DFT results

| compound | space group | system | theory | calculated energy gap [eV] | observed |
|---|---|---|---|---|---|
| delafossite ScCuO2 | R-3m | (11-20) biaxial strain, ε = +1.5% | r2SCAN0 | 4.58 | unstrained ScCuO2 (3-layer polytype, R-3m): optical gap = 3.88 eV (powder, UV-vis absorption spectra) |
| Sr2F5 | C2/m | - | HSEsol | 5.60 | - |